formula & symmetry & case & method & remark & result & measured \\
\hline
Na₅Ca₂AlP₄O₁₆ & Cc & - & r2SCAN & - & Pugh ratio (K/G) 1.80; longitudinal sound velocity vL 5.97 km/s; transverse elastic wave velocity vt 3.37 km/s; vm 3.75 km/s; TD 481 K; κph,min 1.3 W/(m·K) & - \\
Fm-3m Rb2Te(111) on Fm-3m Xe(100) & - & - & r2SCAN+rVV10 with HSE06 band edges & - & Ev(Rb₂Te) - Ev(Xe) 4.37 eV; Ec(Rb₂Te) - Ec(Xe) -0.08 eV & - \\
CdHgMg₂Se₄ & I-42m & p-type conduction & HSE06+SOC & - & thermoelectric power (TEP) at 900 K with doping of 1e+18 per cubic centimetre 708 μV K⁻¹; thermoelectric power (TEP) at 900 K with doping of 1e+19 per cubic centimetre 510 μV K⁻¹; thermoelectric power (TEP) at 900 K with doping of 1e+20 per cubic centimetre 316 μV K⁻¹; thermoelectric power (TEP) at 900 K with doping of 1e+21 per cubic centimetre 148 μV K⁻¹ & - \\
amorphous Ta44Ge40Hf16 oxide & - & - & r2SCAN with HSE06's shift & a learned potential made the glass & calculated optical gap E_opt from Tauc extrapolation 5.029 eV; refractive index at 633 nm 1.925 & - \\
(C₅H₆N₅)₂Cl₂·H₂O & P2/c & - & HSE06+D3 & - & net magnetic moment μ 0.0 μB per atom & - \\
RhMo₃ & Pm-3n & - & SevenNet-0 (machine-learned potential) & - & B0 280 GPa & - \\
amorphous C63H20Si10N7 at 2.733 g/cm³ & - & - & r2SCAN+rVV10 & a learned potential made the glass; the glass is under strong stress & amorphous limit of thermal conductivity (Cahill–Pohl) at room temperature 1.9 W/(m·K); glass-limit thermal conductivity from Cahill's formula for T ≫ ΘD 4.0 W/(m·K); longitudinal speed of sound 12.2 km/s; transverse speed of sound 7.01 km/s & - \\
GaGeO3 & P-31m & -3.6% uniaxial strain along [11-20] & LDA & - & volume 12 A^3/atom & - \\
Sc₅P₄Se & I4/m & - & r2SCAN & - & B0 101 GPa & - \\
WZnCdMgO₆ & R3 & - & r2SCAN & - & softest optical mode frequency at q = 0 (negative if unstable) 59.79 cm-1; ε∞ (isotropic average) 4.673; directionally averaged long-wavelength refractive index 2.162; birefringence n∥ − n⊥ relative to the optic axis -0.055 & - \\
IrCoV₆ & Pm-3 & - & r2SCAN & metallic, and in good metals electrons carry most of the heat & Wiedemann–Franz electronic thermal conductivity at room temperature 31 W/(m·K); Pugh ratio (K/G) 1.90; longitudinal sound velocity vL 6.66 km/s; transverse elastic wave velocity vt 3.70 km/s; vm 4.13 km/s; TD 523 K; κph,min 1.4 W/(m·K) & - \\
CrTi₂Si₂ & P4/mbm & - & r2SCAN & - & imaginary part of the interband dielectric function at 0.5 eV 33; imaginary part of the interband dielectric function at 0.75 eV 39; imaginary part of the interband dielectric function at 1 eV 34; imaginary part of the interband dielectric function at 1.25 eV 31; imaginary part of the interband dielectric function at 1.5 eV 27; imaginary part of the interband dielectric function at 2 eV 25 & - \\
In₂Zn₂Sr₃Ge₄ & P-3m1 & - & r2SCAN & metallic, and in good metals electrons carry most of the heat & Pugh ratio (K/G) 1.39; longitudinal sound velocity vL 4.24 km/s; transverse elastic wave velocity vt 2.57 km/s; vm 2.84 km/s; TD 287 K; κph,min 0.60 W/(m·K) & - \\
Pd₃Ta₄Se₁₂ & C2/m & - & r2SCAN+rVV10 & - & Pd 4d projected DOS at the Fermi level (states/eV per Pd atom) 0.41; Ta 5d projected DOS at the Fermi level (states/eV per Ta atom) 0.48; Se 4p projected DOS at the Fermi level (states/eV per Se atom) 0.27 & - \\
MnZr₃Sc₃Te₂ & P-62m & - & r2SCAN & - & E_form -0.6 eV/atom & - \\
MnS₂ (manganese disulfide) & Fd-3m & - & r2SCAN & - & E_form -0.8 eV/atom & MnS2 (hauerite, Pa-3): formation enthalpy -223.8 kJ/mol (298 K) \\
WP₂O₈ & P-3m1 & - & r2SCAN+rVV10 & - & m*_DOS (electrons) 1.0 m0; CB effective density of states at room temperature 2.6e+19 cm^-3; energy difference between the first and second conduction bands 0.34 eV; hole mass 11 m0; mdh* 26 m0; 300 K effective density of valence-band states NV 3.3e+21 cm^-3 & - \\
Al₂Cu₃Pd₃ & Pmmm & - & r2SCAN & - & real part of the dielectric function at 633 nm -8.9; imaginary part of the dielectric constant at a wavelength of 633 nm 17 & - \\
Co₅Ca₂C₄ & Fmmm & - & r2SCAN & - & relative change in magnetic moment per unit volumetric strain, (dM/M)/(dV/V) 3.98; bulk modulus under hydrostatic loading 179 GPa & - \\
Fe₆V₅Ti & Cmmm & - & r2SCAN & - & Ti 3d projected DOS at the Fermi level (states/eV per Ti atom) 0.52; V 3d projected DOS at the Fermi level (states/eV per V atom) 0.78; Fe 3d projected DOS at the Fermi level (states/eV per Fe atom) 0.46 & - \\
InSbBr₆ & C2 & - & HSE06 & - & calculated Eg (direct) 3.35 eV; calculated Eg^SOC 2.81 eV & - \\
wurtz-stannite copper cadmium tin sulfide & - & temperature: 300 K & r2SCAN & - & lattice thermal conductivity along the a axis 6.1 W/(m·K); κL along b 4.8 W/(m·K); κL along c 5.8 W/(m·K) & - \\
Sn₃O₄ (tritin tetroxide) & P4₂/mbc & - & r2SCAN & without LO-TO splitting & ω_max(Γ) 621 cm-1 & Sn3O4 (monoclinic, P21/c): highest zone-centre phonon 700 cm⁻¹ (film, 295 K, Raman) \\
film of tetragonal BaTiO₃(100) on Ge(100) & - & - & r2SCAN+rVV10 & - & shortest film–substrate distance 1.97 Å; interface dipole potential -0.349 eV & - \\
In₂Sc₄O₉ & P-3c1 & magnesium atom occupying an indium lattice site, growth conditions giving the lowest defect formation energy & r2SCAN with HSE06 band edges & further charges may be stable & defect formation energy at the valence band maximum (q = +1) 2.20 eV; defect formation energy at the valence band maximum (q = 0) 1.68 eV; defect formation energy at the valence band maximum (q = -1) 2.64 eV & - \\
CuMgSe₂O₆ & C2/m & temperature: 600 K & r2SCAN & - & median heat-carrier speed in the least thermally conductive direction 1.4 km/s; median lifetime of phonons carrying heat along the worst-conducting direction 6.3 ps & - \\
ordered Mg₀.₇₅Cd₀.₂₅Te & P-43m & negative charge carriers (e⁻) & PBEsol on HSE06 bands+SOC & - & charge-carrier drift mobility μ at a temperature of 300 K 420 cm²/(V s); weighted mobility μw at room temperature 32 cm²/(V s); diffusion coefficient D at room temperature 11 cm²/s; transport relaxation time τ at room temperature 45 fs; relative contribution of the acoustic branches to electrical resistivity (nearest 5%) 5; conductivity mass (300 K) 0.19 m0 & - \\
VBaO₃Cl & Pnma & p-type conduction & r2SCAN+SOC & - & (PF/τ)_max (300 K) 11 ×10¹⁰ W/(m K² s); (PF/τ)_max (600 K) 12 ×10¹⁰ W/(m K² s); (PF/τ)_max (900 K) 11 ×10¹⁰ W/(m K² s) & - \\
W₅Nb₄(100) & I4/mmm & film 9.6 angstroms in thickness & PBEsol & doubtful & electronic DOS in a window of about ±0.2 eV centered on the Fermi energy 0.999 states/eV per atom & - \\
ordered Sb₂Se₀.₅S₀.₅ & P-3m1 & - & PET-MAD-S 1.6 (machine-learned potential) & doubtful: it includes the strain energy of another functional's geometry & E_form -0.1 eV/atom & - \\
Be₂PbMg₂Te₅ & R3m & - & r2SCAN & - & volume 31 A^3/atom & - \\
glassy Si₀.₈₇La₀.₁₃O₁.₂₄₅N₀.₄₆ & - & - & a learned potential & - & specific mass 3.104 g/cc; number density 73.452 atoms/nm³; average cation CN 4.362 & - \\